Calculated properties

[r2SCAN+U] sodium manganese(III) oxide (I4_1/amd, #141): maximum local moment m_max = 3.35 μB, net magnetization = 0.00 T, energy advantage of parallel spin alignment over the best alternative arrangement = -45.5 meV per magnetic atom; vs observed: NaMnO2 (C2/m): ordered moment 2.92 μB (for Mn, neutron powder diffraction)